We ran rVV10 on trigonal HfPt3S8 (P-3m1) ((0001) in-plane biaxial strain of +1.5%) and found that its average volume per atom is 20 Å3/atom. When orthorhombic V3Ru7 (Immm) is calculated with r2SCAN, the average volume per atom is 13 Å3/atom. We ran rSCAN on scheelite-type YVO4 and found that its average volume per atom is 12 Å3/atom. As measured, YVO4 (I41/amd) has a volume of 13.28 Å³/atom (diffraction). When cubic TiMnFe4 (F-43m) is calculated with r2SCAN, the average volume per atom is 13 Å3/atom.